| Compound | Space group | Case | Method | Remark | Result | lab value |
|---|---|---|---|---|---|---|
| CuPdO2 | I4122 | - | r2SCAN+U | - | stabilization energy of the best altermagnetic state over the best non-altermagnetic state -3.1 meV per magnetic atom | - |
| monoclinic intermetallic Sr<sub>2</sub>Pd<sub>2</sub>Zn | C2/c | - | r2SCAN | - | elastic constant C<sub>44</sub> 23.2 GPa; elastic constant C<sub>55</sub> 29.1 GPa; elastic constant C<sub>66</sub> 24.7 GPa; elastic constant C<sub>15</sub> -7.9 GPa; elastic constant C<sub>25</sub> 4.0 GPa; elastic constant C<sub>35</sub> -3.2 GPa | - |
| I4/mmm Mn2Au(001) on P-3m1 SnSe2(0001) | - | - | r2SCAN+rVV10 | this method failed a lab check: work of separation | ideal work of separation (W<sub>sep</sub>) 2.83 J m⁻² | - |
| tetragonal scandium titanium gallium carbide (Sc<sub>2</sub>TiGaC) | P4/mmm | - | r2SCAN | - | Ga 4p PDOS per atom integrated over occupied states 2.8; centroid of the occupied Ga 4p PDOS (E<sub>F</sub> = 0) -1.88 eV; C 2p PDOS per atom integrated over occupied states 3.5; centroid of the occupied C 2p PDOS (E<sub>F</sub> = 0) -3.08 eV | - |
| trigonal Ag<sub>3</sub>PO<sub>4</sub> | P-3m1 | +0.5% uniaxial strain along [11-20] | PET-OMAD-S (machine-learned potential) | - | cell volume per atom 13.5 A^3/atom | unstrained Ag3PO4 (P-43n): volume 13.68 Å³/atom (diffraction) |
| trigonal indium gallium aluminum phosphide (InGa<sub>3</sub>Al<sub>2</sub>P<sub>6</sub>) | P3m1 | - | PBEsol | doubtful | static relative permittivity 12.0 | - |
| tetragonal intermetallic CaY<sub>2</sub> | I4/mmm | - | r2SCAN | - | interband contribution to ε<sub>2</sub> at 3 eV 5.1; interband contribution to ε<sub>2</sub> at 5 eV 3.0 | - |
| orthorhombic HfGeS<sub>4</sub> | Cmc2<sub>1</sub> | - | r2SCAN+rVV10 and r2SCAN | - | α<sub>e</sub> 0.647; conduction-band polaron binding energy 23 meV; electron effective mass including polaronic renormalisation 0.68 m₀; Fröhlich electron-phonon coupling parameter for holes 0.660; binding energy of the hole polaron 23 meV; polaron mass for holes 0.62 m₀ | - |
| BaV13O18 | P-1 | - | r2SCAN+U | - | K/G 1.81; longitudinal wave velocity 7.24 km s⁻¹; speed of sound (transverse waves) 4.09 km s⁻¹; average sound velocity 4.55 km s⁻¹; Debye temperature 613 K; minimum lattice thermal conductivity κ<sub>min</sub> 1.8 W/m·K | - |
| triclinic intermetallic TaRuNiCu | P-1 | - | r2SCAN+rVV10 | - | mean density of states in a window of roughly ±0.4 eV centred on E<sub>F</sub> 0.327 states/eV per atom | - |
| hexagonal Ti<sub>2</sub>CSe | P6<sub>3</sub>/mmc | - | r2SCAN | - | density of states at the Fermi energy 0.28 per eV per atom | - |
| Sc8Ta | I4/mmm | (001) surface, 9.0 Å film | HSE06 | - | workfunction 3.15 eV | - |
| trigonal intermetallic Nb<sub>4</sub>Ta<sub>3</sub>Mo<sub>2</sub> | P-3m1 | at 6 GPa | TM | doubtful | mean density of states in a window of roughly ±0.2 eV centred on E<sub>F</sub> 0.982 states/eV per atom | - |
| hexagonal Ce<sub>4</sub>OS<sub>6</sub> | P6<sub>3</sub>mc | - | r2SCAN | - | d<sub>NN</sub>(Ce–O) 2.36 Å; d<sub>NN</sub>(Ce–S) 2.78 Å | - |
| tetragonal intermetallic ZrIn<sub>2</sub>Al | P4/mmm | - | r2SCAN | - | density of states at the Fermi energy 0.47 per eV per atom | - |
| Hf8CN | Fm-3m | - | HSE06 | - | E<sub>form</sub> -0.48 eV/atom | - |